First-principles data

Ca4Ga3Al3O12Te (P-43n); a learned potential, harmonic, on a structure that the potential relaxed and DFT didn't; ω_upper/ω_lower of the lowest phonon gap (MLIP, 1 if none): 1.05; vibrational zero-point energy calculated with a machine learning force field: 71.5 meV per atom; vibrational entropy at 298 K by a learned potential: 481 J/(mol K)
PrAuSb2 (P4/nmm); PBEsol, harmonic, at constant volume; harmonic lattice specific heat at 298 K computed with the PBEsol functional: 97.6 J/(mol K)
NbRuSi (niobium ruthenium silicide) (F-43m); GGA-PBEsol; frequency of the lowest Γ-point optical mode (negative values denote imaginary frequencies): 203.2 cm^-1; average linear thermal expansion coefficient at 300 K: 6.521 ppm/°C; Grüneisen coefficient at a temperature of 300 K: 1.655; isobaric heat capacity Cp at T = 300 K: 71.73 J/(mol K); third-law entropy at 298.15 K: 88.65 J/(mol K)
Y-Cu-Au compound Y3CuAu2 (P-3m1); GGA-PBEsol; average linear thermal expansion coefficient at 300 K: 12.34 ppm/°C; Grüneisen coefficient at a temperature of 300 K: 1.752; isobaric heat capacity Cp at T = 300 K: 152.22 J/(mol K); third-law entropy at 298.15 K: 292.26 J/(mol K)
La3Cu3Sb4 (I-43d); PET-MAD, quasi-harmonic to first order, at constant pressure (on a structure that the potential relaxed and DFT didn't); heat capacity at constant pressure at 300 K by a learned potential: 249 J/(mol K)
Mo-Zn compound MoZn9 (P-3m1); a learned potential, quasi-harmonic to first order, at constant pressure, on a structure that the potential relaxed and DFT didn't; heat capacity at constant pressure at 300 K by a learned potential: 248 J/(mol K)
zircon-type ZrSiO4; GGA-PBEsol; frequency of the lowest Γ-point optical mode (negative values denote imaginary frequencies): 127.4 cm^-1; average linear thermal expansion coefficient at 300 K: 2.753 ppm/°C; Grüneisen coefficient at a temperature of 300 K: 0.706; isobaric heat capacity Cp at T = 300 K: 100.98 J/(mol K); third-law entropy at 298.15 K: 86.34 J/(mol K); vs measured: linear thermal expansion coefficient = 4.1 10⁻⁶/K (zircon, 293 to 873 K, natural mineral sand), Grüneisen parameter = 1.071 (zircon, 298 K), heat capacity = 98.4 J/(mol K) (zircon, 298 K), standard entropy = 84 J/(mol K) (zircon, 298 K)
indium(III) antimonide (InSb); GGA-PBEsol; average linear thermal expansion coefficient at 300 K: 5.285 ppm/°C; Grüneisen coefficient at a temperature of 300 K: 0.583; isobaric heat capacity Cp at T = 300 K: 48.50 J/(mol K); third-law entropy at 298.15 K: 88.82 J/(mol K); vs measured: linear thermal expansion coefficient = 4.9 10⁻⁶/K (293 to 333 K), Grüneisen parameter = 0.56 (high-temperature value, thermal expansion), heat capacity = 11.82 cal/(mol K) (298 K), standard entropy = 86.2 J/(mol K) (zincblende, 298 K)
BaAlSiH (P3m1); GGA-PBEsol; third-law entropy at 298.15 K: 95.72 J/(mol K)
ordered Li2Te0.25S0.75 (Pm-3m); PET-OMAD-S (machine-learned potential); average linear thermal expansion coefficient at 300 K: 29.53 ppm/°C; Grüneisen coefficient at a temperature of 300 K: 1.473; isobaric heat capacity Cp at T = 300 K: 66.78 J/(mol K); third-law entropy at 298.15 K: 68.97 J/(mol K)
rock-salt RbF (Fm-3m), at 3 GPa; GGA-PBEsol; average linear thermal expansion coefficient at 300 K: 20.57 ppm/°C; Grüneisen coefficient at a temperature of 300 K: 1.390; isobaric heat capacity Cp at T = 300 K: 48.76 J/(mol K); third-law entropy at 298.15 K: 74.76 J/(mol K); vs measured: RbF (Fm-3m) at ambient pressure: linear thermal expansion coefficient = 27.5 10⁻⁶/K (295 K), heat capacity = 50.5 J/(mol K) (298 K), standard entropy = 18 cal/(mol K) (298 K); RbF (NaCl structure, Fm-3m) at ambient pressure: Grüneisen parameter = 1.4 (from thermal data)
chalcopyrite LiGaTe2 (I-42d); PET-OMAD-S (machine-learned potential); frequency of the lowest Γ-point optical mode (negative values denote imaginary frequencies): 42.22 cm^-1; average linear thermal expansion coefficient at 300 K: 16.66 ppm/°C; Grüneisen coefficient at a temperature of 300 K: 1.053; isobaric heat capacity Cp at T = 300 K: 94.40 J/(mol K); third-law entropy at 298.15 K: 154.08 J/(mol K); vs measured: linear thermal expansion coefficient = 9.8 10⁻⁶/K (chalcopyrite, 303 to 563 K, variable-temperature powder XRD)